crystal & symmetry & case & lab value & theory & volume [Å³ per atom] \\
\hline
Ba3Si2B6O16 & No. 2 & - & volume = 11.49 Å³/atom (298 K, diffraction) & r2SCAN & 11.5 \\
C13H13NO4 & No. 2 & - & - & r2SCAN+rVV10 & 8.8 \\
Sc5Sb4Se & No. 87 & - & - & PBEsol & 23.5 \\
CsSbN2 & Fd-3m & at 4 GPa & - & r2SCAN & 21.2 \\
RbIn2AcBr6 & No. 146 & - & - & r2SCAN+rVV10 & 38.6 \\
Sr4PtAu & No. 123 & - & - & r2SCAN & 35.0 \\
LuB2C2 & No. 127 & - & volume = 9.76 Å³/atom (diffraction) & MACE-MPA-0 (machine-learned potential) & 9.5 \\
Rb6Bi2SC4O16 & No. 203 & - & - & r2SCAN & 17.8 \\